Simulation summary

Calculations on a neutral vacancy on the O sublattice in Na3VO4 (Pmn2_1) with DFT (r2SCAN) yield a total magnetic moment change ΔM upon vacancy formation of 0.00 Bohr magnetons.

Calculations on rhombohedral LaGaO3 (+1.2% [1-100] uniaxial strain) with DFT-PBEsol yield a static εr of 34.3. In the lab, LaGaO3 (Pnma) shows a static permittivity of 27 (by microwave measurement, on a polycrystal).

Calculations on CaCdMo2O8 (I-4) (on the lattice of SrCaMo2O8) with DFT (LDA) (remark: doubtful) yield a hole effective mass mh* harmonically averaged over directions of 2.498 m₀.

Calculations on Sn5P12S5 (P21) with r²SCAN+rVV10 yield a magnetization M of 0.00 μB/atom.